Computed values

1. cesium yttrium zinc selenide CsYZnSe3 in Cmcm, No. 63, temperature: 300 K: r²SCAN+rVV10 lattice thermal conductivity along the a axis 2.7 W m⁻¹ K⁻¹, lattice thermal conductivity along the b axis 0.82 W m⁻¹ K⁻¹, κL along c 1.5 W m⁻¹ K⁻¹
2. sodium calcium manganese silicide NaCa3Mn8Si8 in P4/mmm, No. 123, (114) face: GGA-PBEsol surface formation energy 1.51 J m⁻²
3. NbAuAl2 in P4/mmm: HSE single-crystal elastic constant C13 100.5 GPa, single-crystal elastic constant C33 238.2 GPa, single-crystal elastic constant C44 68.93 GPa, Poisson's ratio (Voigt–Reuss–Hill average) 0.288, speed of sound (longitudinal, polycrystalline) 5.370 km s⁻¹, aggregate shear-wave velocity VS 2.928 km s⁻¹
4. CCl2N2Sr2 in C2/m, No. 12: r²SCAN average atomic basin volume of strontium from Bader analysis 18.4 Å3, average atomic basin volume of carbon from Bader analysis 6.7 Å3, average atomic basin volume of nitrogen from Bader analysis 18.7 Å3, average atomic basin volume of chlorine from Bader analysis 32.8 Å3
5. Cu11Mg4SbSn4Te20 in I-42m, No. 121: r²SCAN+rVV10 theoretical bandgap energy 0.00 eV
6. MgZnCoF6 in P-31c, at 300 K: r²SCAN+U lattice thermal conductivity 6.8 W m⁻¹ K⁻¹, κL (isotopically pure) 6.8 W m⁻¹ K⁻¹, polycrystalline lattice thermal conductivity (100 nm grain size) 5.0 W m⁻¹ K⁻¹, phonon thermal diffusivity Dph 2.1 mm²/s, constant-volume volumetric heat capacity ρc_v 3.15 MJ/(m³ K), anharmonic phonon line width in % of frequency (heat-capacity-weighted average) 2.2
7. Ba2Cu3F10 in C2/m: r²SCAN+U magnetic moment per atom 0.00 μB per atom
8. Bi2PbS2Se2 in R-3m, No. 166: r²SCAN+rVV10 volume per atom 27.5 Å³/atom
9. copper nickel telluride Cu3Ni3Te8 in R-3m, No. 166: r²SCAN Fermi-level density of states g(EF) in the presence of SOC 0.59 per eV per atom
10. Al6P3AsSb2 in P3m1, +1% uniaxial strain along [0001], other dimensions held: revTPSS theoretical bandgap energy 0.33 eV
11. lithium aluminum oxide LiAlO2 in I-42d, No. 122, ordered I-4 structure: GGA-PBEsol volume per atom 10.1 Å³/atom; vs experiment: LiAlO2 (P41212): volume = 10.43 Å³/atom (345 K, diffraction)
12. Nb-Pt compound Nb2Pt in P4/nmm, No. 129: MS-PBEl volume per atom 17.0 Å³/atom